Néel temperature: theory against experiment

Sr3Fe2O4Cl2 (I4/mmm)
- calculated, r²SCAN: 377 K
- calculated, r2SCAN linear response, Monte Carlo: 376 K
- measured: 378 K

orthorhombic perovskite LaCrO3
- calculated, r²SCAN: 219 K
- measured: 282 K (Cr sublattice ordering)
- measured: 295 K

clinopyroxene CoGeO3
- calculated, r2SCAN+U: 31 K
- measured: 33.5 K (roughly, by magnetic susceptibility, on a single crystal)

KFeF4 (Cmcm)
- calculated, r2SCAN linear response, Monte Carlo: 193 K
- calculated, r2SCAN+U: 151 K
- calculated, r2SCAN+U fit to orders, Monte Carlo: 152 K
- measured: 137 K

tetragonal Ca3Mn2Ge3O12 garnet
- calculated, r2SCAN+U: 19 K
- measured: 13 K
- measured: 13.5 K (tetragonal garnet)

Ba3Cu2O4Cl2 (Pmma)
- calculated, r2SCAN+U: 18 K
- measured: 20 K (roughly, by magnetisation measurements)

monoclinic V2O3
- calculated, r2SCAN linear response, Monte Carlo: 278 K
- calculated, r²SCAN: 277 K
- measured: 170 K (monoclinic)